Computed values

| crystal | symmetry | case | theory | remark | result | measured |
|---|---|---|---|---|---|---|
| Ca2LaAl | P4mm, no. 99 | - | DFT (r2SCAN) | - | E_f -0.15 eV atom⁻¹ | - |
| Ag2NCl3 | C2/m, no. 12 | - | r2SCAN+rVV10 | - | DOS effective mass m_d* of the conduction band 4.3 m₀; effective density of states in the conduction band at room temperature 2.2e+20 cm⁻³; ΔE to next CB 3.09 eV; hole effective mass m_p* 1.8 m₀; hole DOS mass m_dh 4.1 m₀; valence-band effective DOS at room temperature 2.1e+20 cm⁻³ | - |
| gamma-gallium selenide | - | - | HSE06+D3 | - | calculated direct gap E_g,dir 1.914 eV | band gap = 2.0 eV |
| ZrPd6Cu5 | Cmmm, no. 65 | - | DFT (r2SCAN) | - | imaginary part of the interband dielectric function at 3 eV 14; imaginary part of the interband dielectric function at 5 eV 6.8 | - |
| Tl4Y3PuSe8 | R-3m, no. 166 | - | r2SCAN+rVV10 | - | Pu 5f-band center vs. VBM (occupied states) -0.58 eV; Se 4p orbital occupancy per atom 4.6; Se 4p-band center vs. VBM (occupied states) -2.53 eV | - |
| NaFeS3 | R-3, no. 148 | - | DFT-PBEsol | - | lowest optical phonon frequency at Γ (imaginary shown as negative) 56.43 1/cm | - |
| Pd(O2)F2 | P-1, no. 2 | - | hybrid DFT (HSE06) | - | calculated minimum direct band gap 2.21 eV; calculated fundamental gap including spin–orbit effects 2.16 eV | - |
| SnVO4 | Cmmm, no. 65 | - | GW (G₀W₀@r2SCAN) | - | calculated minimum direct band gap 1.57 eV; calculated fundamental gap including spin–orbit effects 1.43 eV; separation of the spin-resolved valence band edges E_v↑ and E_v↓ 1.58 eV; energy separation between the spin-up and spin-down conduction band minima 0.64 eV; quasiparticle residue at the top of the valence band 0.68; spectral weight of the quasiparticle peak at the CBM 0.68 | - |
| HgBe2S2Se | R3m, no. 160 | - | MVS | - | electron effective mass m* 0.29 m₀ | - |
| La2Mn2O3Se2 | I4/mmm, no. 139 | - | DFT-PBEsol | - | lowest optical phonon frequency at Γ (imaginary shown as negative) 50.13 1/cm | - |
| PbIn2S4 | Pnma | - | DFT (r2SCAN) | - | u_rms(Pb) along a at 298 K 0.143 angstrom; Pb rms displacement from equilibrium along b, ⟨u_b²⟩^(1/2), at 298 K 0.136 angstrom; Pb c-axis RMS displacement at 298 K 0.133 angstrom; u_rms(In) along a at 298 K 0.112 angstrom; In rms displacement from equilibrium along b, ⟨u_b²⟩^(1/2), at 298 K 0.096 angstrom; In c-axis RMS displacement at 298 K 0.101 angstrom | - |
| SrBi2O4 | R-3m | - | r2SCAN+rVV10 | - | lowest optical phonon frequency at Γ (imaginary shown as negative) 43.32 1/cm | - |
| lanthanum calcium borate (CaLa2B10O19) | C2, no. 5 | for T = 600 K | DFT (r2SCAN) | - | phonon thermal conductivity 2.8 W/m·K; isotopically pure lattice thermal conductivity 2.8 W/m·K; κ_ph with boundary scattering for 100 nm grains 2.4 W/m·K; phonon thermal diffusivity D_ph 0.86 mm²/s; C_V per unit volume 3.21 MJ/(m³ K); heat-capacity-weighted anharmonic linewidth (% of frequency) 2.5 | - |
| Ag2P | Fm-3m, no. 225 | - | DFT (r2SCAN) | - | lattice parameter along the a axis 6.056 angstrom; mass per unit volume 7.377 g cm⁻³; nearest-neighbor distance averaged over all atoms 2.622 angstrom; avg. distance from Ag to its 4 NNs 2.622 angstrom | - |
| Zr3SSe5 | P3m1, no. 156 | +2% (0001) biaxial strain | GFN1-xTB (tight binding) | doubtful: it relaxed to a cell whose proportions differ from the given one's by over 8% | calculated band gap 0.00 eV | - |
| ordered Cd0.6Zn0.4Te0.2Se0.8 | Imm2, no. 44 | - | r2SCAN + SOC | The undoped crystal's own electrons and holes change the coefficient by 10 μV/K or more up to 10¹⁸ per cm³ at 900 K, and the second set's often at heavier doping and lower temperature too. Those values hang on the gap, and on giving electrons and holes the same relaxation time. r2SCAN usually makes a gap too narrow. HSE06 gives these bands a gap of 1.21 eV | S_undoped(600 K) with DOS scattering -664 μV/K; S_undoped(900 K) with DOS scattering -442 μV/K | - |